Simulation summary

Compound	Symmetry	Functional	m_spin(Ce) [μ_B]	experiment
CeRhIn5	No. 123	DFT (LDA)	0.52	ordered moment = 0.59 μB (tetragonal HoCoGa5-type, single crystal, for Ce, neutron diffraction refinement)